First-principles data

DFT (PBEsol) predicts that hexagonal molybdenum phosphide (uniaxial strain ∥ [1-100]: +1.5%, transverse dimensions constant) has a calculated bandgap of 0.0 eV. When unstrained MoP (P-6m2) is measured, the band gap is 0 eV (a metal, no gap).
hybrid DFT (HSE06) gives Cu2As3P (space group Pc) a calculated bandgap of 1.2 eV.
r2SCAN+U predicts that PbFeF5 (space group C2/c, No. 15) has a calculated bandgap of 2.9 eV.
HSE06@PBE gives LiC (space group Immm, No. 71) a calculated bandgap of 4.7 eV.
GW (G0W0@PBEsol) gives zincblende gallium phosphide (space group F-43m, No. 216) (biaxially strained by -3% in the (111) plane, cell otherwise fixed) a calculated bandgap of 1.8 eV. Experiment gives unstrained GaP (zincblende, F-43m) a band gap of 2.25 eV (indirect).
B3LYP predicts that rutile-type silica (under 2 GPa pressure) has a calculated bandgap of 8.0 eV. In the lab, SiO2 (P42/mnm) at ambient pressure shows an optical gap of 8.75 eV (single crystal, 290 K, optical absorption threshold).
GW (G0W0@PBE) gives 2H-SiC (space group P63mc) (-2.25% biaxial strain in the (10-10) plane) a calculated bandgap of 3.1 eV. When unstrained SiC (2H, P63mc) is measured, the band gap is 3.2 eV.
SCAN gives B1 rubidium chloride a calculated bandgap of 5.6 eV. Experimentally, it has a band gap of 8.2 eV (NaCl type).
r2SCANh gives La5Lu3Hf8O28 (space group Pm, No. 6) a calculated bandgap of 5.5 eV.
hybrid DFT (HSE06) gives ordered CaZr0.5Ti0.5O3 (space group C2/m, No. 12) a calculated bandgap of 4.3 eV.
DD-r2SCANH with spin-orbit coupling gives ordered InSe0.5S0.5 (space group C2/c, No. 15) a calculated bandgap of 0.9 eV.
GW (G0W0@PBE) predicts that c-boron arsenide has a calculated bandgap of 1.8 eV. In experiments on it, the band gap is 1.82 eV (zincblende).
DFT (r2SCAN) gives NaZrMnH6 (space group P6_3mc, No. 186) a calculated bandgap of 1.5 eV.
G0W0 with spin-orbit coupling gives Ca3Zn2As2H4 (space group R-3m, No. 166) a calculated bandgap of 1.6 eV.
hybrid DFT (HSE06) gives FeZrF6 (space group C2/m, No. 12) a calculated bandgap of 3.8 eV.
hybrid DFT (HSE06) gives KPtO(BO3) (space group P21/m) a calculated bandgap of 1.9 eV.